Within HISS, C2Li4LuO4Sc3 (C2/m) is found to have a HISS-predicted energy gap of 1.69 eV and a theoretical smallest vertical gap relative to the band gap Eg, both from HISS of 0.02 eV.
ordered Ga0.5Al0.5Sb (R3m) was studied in HISS, where its HISS-predicted energy gap equals 1.26 eV and its theoretical smallest vertical gap relative to the band gap Eg, both from HISS equals 0.00 eV.
AlInO3 (C2/c) was studied in HISS, where its HISS-predicted energy gap equals 5.13 eV and its theoretical smallest vertical gap relative to the band gap Eg, both from HISS equals 0.19 eV.
When Ba2CaWO6 (I4/m) is measured, the band gap is 3.6 eV (powder, diffuse reflectance). Within HISS, Ba2CaWO6 (barium calcium tungstate) (I4/m) is found to have a HISS-predicted energy gap of 5.04 eV and a theoretical smallest vertical gap relative to the band gap Eg, both from HISS of 0.02 eV.